Computed values

We ran PBEsol, for the best-conducting or the mean polarisation on BaCa4Sr8 (I4/m) (wavelength: 633, thickness: 10) and found that its energy of the lowest plasmon for the best-conducting or the mean polarisation is 7.72 eV.
We ran r2SCAN + SOC on RhPt9In2 (P4/mmm) and found that its spin magnetisation is 0.16 T.
When BBr2O3RbZn2 (R32) is calculated with DFT (r2SCAN), the computed widest gap near the Fermi level is 4.300 eV and the computed gap between filled and empty levels is 4.300 eV. Experiment gives it an optical gap of 5.79 eV (UV absorption edge).
We ran r2SCAN+rVV10 on the ZnP2(001)/ZnO(10-10) interface and found that its work of separation is 1.37 J/m², its shortest distance across is 1.99 Å and its interface dipole is 0.0417 eV.
When I3O9Tl (R-3) is calculated with r2SCAN+rVV10, the electron mass (in the ab plane) is 1.2 m_e and the electron mass (along c) is 2.6 m_e.
We ran DFT (PBEsol) on N2TaTi (P63/mmc) and found that its formation energy is -1.6 eV per atom.
We ran DFT (r2SCAN) on the (100) surface of RbSr2TaO5 (Immm) (8.0 Å film) and found that its surface electron affinity is 0.8 eV.
When orthorhombic Co2Si is calculated with DFT (r2SCAN), the ratio of the second-greatest to the greatest of the three principal plasma energies is 0.76, the share of sunlight that a flat surface absorbs is 42 %, the transmittance of daylight through a film 200 nm thick is 0.00 %, the plasmonic quality −ε1/ε2 at 555 nm is 0.13, the reflectance at 555 nm is 56 % and the contrast of the reflectance between polarisations at 555 nm is 4 points.